Q: What does DFT (r2SCAN) give for amorphous Ni23P18W59 (remark: a learned potential made the glass)?
A: The mass density is 14.967 g cm⁻³, the average coordination number is 12.017, the average distance between bonded atoms is 2.716 Å and the formation energy is 0.060 eV per atom.

Task: estimate the DFT (PBEsol) result for NaBeN [Cmce, No. 64] (remark: doubtful: two programs disagree under PBEsol).
Answer: lowest zone-center optical phonon frequency (negative if imaginary) 91.35 cm^-1

Task: estimate the GW (G₀W₀@HSE06) result for chalcopyrite MgSiAs2 [I-42d].
Answer: calculated band gap 1.96 eV
As measured, it has a band gap of 1.83 eV.

Task: estimate the DFT (r2SCAN) result for the (010) surface plane of Li4Ba6Mg2NF17 [Cmmm, No. 65].
Answer: surface ionization energy (IE) calculated with a semilocal XC functional 3.04 eV and surface semi-local DFT electron affinity (EA) 0.90 eV

Q: What does DFT (r2SCAN) give for orthorhombic Nd2TiO5?
A: The square root of the per-axis mean-square displacement (MSD) of Nd at 298 K is 0.067 Å, the square root of the per-axis mean-square displacement (MSD) of Ti at 298 K is 0.064 Å and the square root of the per-axis mean-square displacement (MSD) of O at 298 K is 0.082 Å.

Q: What does r2SCAN+rVV10 shifted to the HSE06 gap give for BaGdCuTe2Se [Cmcm, No. 63]?
A: The refractive index n along [100] at λ = 589 nm is 3.15, the nb(589 nm) is 3.18 and the refractive index n in the crystallographic c direction at λ = 589 nm is 3.18.

Q: What does DFT (r2SCAN) give for In2Si2O7 (indium disilicate) [C2/m, No. 12]?
A: The ρ is 5.01 g cm⁻³, the ΔE vs. competing phases is -21 meV per atom and the cohesive energy is 5.60 eV per atom.
Experiment gives it a density of 5112 kg/m³.

Q: What does DFT (r2SCAN) give for La2RhIr3As4 [P-4m2, No. 115]?
A: The intraband plasma frequency is 3.23 eV, the √⟨v_F²⟩ is 3.77 ×10⁵ m/s, the product of resistivity and mean free path is 19.2 ×10⁻¹⁶ Ω m², the lowest plasma frequency ωp is 2.22 eV, the largest intraband plasma frequency is 3.64 eV and the figure of merit ρλ along the optimal transport axis is 15.4 ×10⁻¹⁶ Ω m².